* TaTiBa2O6 [P4/mmm, #123]: GGA-PBEsol c33 328.7 GPa, c44 102.2 GPa, VRH Poisson's ratio 0.249, isotropic aggregate VP 6.591 km s⁻¹, transverse elastic wave velocity in the polycrystal 3.812 km s⁻¹, Debye temperature from elastic constants 534.6 K
* C26H18Br4CuN4O2 [P-1, #2]: r²SCAN+rVV10 E_hull 270 meV/atom, cohesive energy per atom 5.13 eV atom⁻¹, ρ_calc 2.14 g/cm^3
* Np3LiCs3Se8 [R-3m, #166]: r²SCAN+rVV10 first-neighbor distance r(Np–Se) 2.81 Å, first-neighbor distance r(Li–Se) 2.92 Å, first-neighbor distance r(Cs–Se) 3.54 Å
* CaMg3GeN4 [Cm], Co on Mg's site, site 2a at 0.34 0 0.54, in equilibrium with the phases into which the crystal would decompose: r²SCAN with HSE06 band edges (remark: further charges may be stable) formation energy at the VBM for charge state +1 -0.09 eV, formation energy at the VBM for charge state 0 1.11 eV
* Cr8Ta3Si8 [Pnma, #62]: r²SCAN average Bader volume of Ta 13.9 Å^3, average Bader volume of Cr 10.8 Å^3, average Bader volume of Si 15.3 Å^3
* C16H11N5S2 [P-1, #2]: r²SCAN+rVV10 electron effective mass for density of states calculations 5.1 m_0, effective DOS Nc (T = 300 K) 2.9e+20 cm^-3, spacing of the two lowest CBs 0.02 eV, hole mass 15 m_0, hole density-of-states effective mass 10 m_0, valence-band effective DOS at 300 K 8.5e+20 cm^-3
* PdSc6As2Se3 [C2/m, #12]: r²SCAN average Bader volume of Sc 11.3 Å^3, average Bader volume of Pd 29.8 Å^3, average Bader volume of As 29.7 Å^3, average Bader volume of Se 29.5 Å^3
* CuScSrTe3 [P2_1/m, #11]: HSE06 calculated minimum direct band gap 0.902 eV
* thallous oxalate [P2_1/c, #14], p-type carriers: HSE06 with spin–orbit coupling Seebeck coefficient α for a doping density of 1e+18/cm³ at 600 K 720 uV/K, Seebeck coefficient α for a doping density of 1e+19/cm³ at 600 K 522 uV/K, Seebeck coefficient α for a doping density of 1e+20/cm³ at 600 K 327 uV/K, Seebeck coefficient α for a doping density of 1e+21/cm³ at 600 K 150 uV/K
* Ca2FePt3Si4 [P-4m2]: r²SCAN average iron spin moment with its induced spin polarisation included 2.35 μB
* CuGe3 [P-3m1, #164]: r²SCAN magnetic moment 0.0 μB/atom
* CaNb2O21P6 (11-1) surface [C2/m, #12], outermost layer half a plane of O, subsurface Ca, from the bulk band edges: r²SCAN surface EA 6.0 eV
* manganese mononitride [Pmmn, #59]: r²SCAN single-crystal elastic constant C11 148 GPa, single-crystal elastic constant C12 98.7 GPa, single-crystal elastic constant C13 89.6 GPa, single-crystal elastic constant C22 174 GPa, single-crystal elastic constant C23 78.1 GPa, single-crystal elastic constant C33 89.5 GPa
* RbAg2Br4 [P42/mmc]: r²SCAN+rVV10 principal EFG component Vzz at the Rb site 0.50 ×10²¹ V/m², rubidium electric field gradient (EFG) asymmetry parameter 0.00, modulus of the rubidium nuclear quadrupole coupling e²Qq/h 1.61 MHz, highest pure quadrupole resonance frequency of rubidium 0.805 MHz, principal EFG component Vzz at the Br site -21.5 ×10²¹ V/m², bromine electric field gradient (EFG) asymmetry parameter 0.53
* CuMgKS2 [P-1, #2], substitutional Bi impurity at the S site, 1/12 substitution: r²SCAN+D3(BJ) M_tot per cell 1 μB, largest on-site spin moment 0.175 μB
* scheelite scandium orthovanadate, (110) in-plane biaxial strain of -1%: r²SCAN static εr 22
* WSeS on MoSe2: HSE06 with r²SCAN's spin-orbit shift calculated band gap of MoSe2 1.79 eV, calculated band gap of WSeS 1.90 eV
* Mg2ZnIn [P4/mmm]: r²SCAN average Bader charge of Mg 1.48 e, average Bader charge of Zn -1.81 e, average Bader charge of In -1.16 e
* SnCdGe2O6 [C2/c, #15]: HSE12s calculated band-gap energy 2.1 eV
* Al2SrTe4 [I422, #97]: HSE06 calculated Eg (direct) 2.32 eV, calculated band gap in the presence of spin-orbit coupling 1.93 eV
* Pb3SnSc8N2 [Amm2, #38]: HSE06 electronic DOS in a window of about ±0.4 eV centered on the Fermi energy 0.541 states/eV per atom
* Sc2La2SrO7 [I4/mmm, #139]: r²SCAN me* (∥ ab) 0.89 m_0, effective mass of electrons along the crystallographic c axis 2.4 m_0
* PbCdK2 [Cmcm, #63], electrons as charge carriers: r²SCAN with spin–orbit coupling (remark: The undoped crystal's own electrons and holes change the coefficient by 10 μV/K or more up to 10¹⁸ per cm³ at 300 K, up to 10¹⁹ at 600 K and up to 10²⁰ at 900 K, and the second set's often at heavier doping and lower temperature too. Those values hang on the gap, and on giving electrons and holes the same relaxation time. r2SCAN usually makes a gap too narrow. HSE06 gives these bands a gap of 0.36 eV) Seebeck coefficient α for a doping density of 1e+18/cm³ at 300 K -333 uV/K, Seebeck coefficient α for a doping density of 1e+19/cm³ at 300 K -294 uV/K, Seebeck coefficient α for a doping density of 1e+20/cm³ at 300 K -124 uV/K, Seebeck coefficient α for a doping density of 1e+21/cm³ at 300 K -38 uV/K
* Pd2Pt [Cmcm, #63], with the lattice vectors of PtNi2: r²SCAN (remark: without LO-TO splitting) highest Γ-point phonon frequency 330 cm-1
* ordered GaP0.25As0.5Sb0.25 [I-42m, #121]: WC V/N 24 A^3/atom
* Na3CuAsO7C [P2_1/m, #11]: r²SCAN+U first-neighbor distance r(C–O) 1.27 Å, first-neighbor distance r(As–O) 1.66 Å, first-neighbor distance r(Cu–O) 1.96 Å, first-neighbor distance r(Na–O) 2.23 Å
* GaInS3 [Cmc2_1, #36]: HSE06+D3 calculated Eg (direct) 3.00 eV, ρ_calc 4.34 g/cm^3, energy relative to competing phases -10 meV/atom; vs experimental value: GaInS3 (P61): band gap = 2.73 eV (imaging spectroscopic ellipsometry)
* AuMgCa2 [P4/mmm, #123]: r²SCAN N(EF) including spin-orbit coupling 0.65 per eV per atom
* Cu2La2O2SeS [P4mm, #99], electrons as charge carriers: r²SCAN with spin–orbit coupling highest power factor normalised by the relaxation time at 300 K 5.3 ×10¹⁰ W/(m K² s), highest power factor normalised by the relaxation time at 600 K 12 ×10¹⁰ W/(m K² s), highest power factor normalised by the relaxation time at 900 K 24 ×10¹⁰ W/(m K² s)
* Al2IrNiCo2Fe2 [P-4m2, #115]: r²SCAN Fe spin moment magnitude (with SOC) 3.18 μB, Co spin moment magnitude (with SOC) 1.70 μB, Ni spin moment magnitude (with SOC) 0.72 μB, Ir spin moment magnitude (with SOC) 0.49 μB, total spin magnetic moment with spin-orbit coupling 10.50 μB per formula unit
* ZnK4Si2O7 [P-1, #2]: r²SCAN effective mass of holes in a direction inclined at 8° to [011] 3.5 m_0, effective mass of holes in a direction inclined at 21° to [110] 16 m_0
* KBaRhF6 [F-43m]: r²SCAN first-neighbor distance r(Rh–F) 1.97 Å, first-neighbor distance r(Ba–F) 2.88 Å, first-neighbor distance r(K–F) 2.88 Å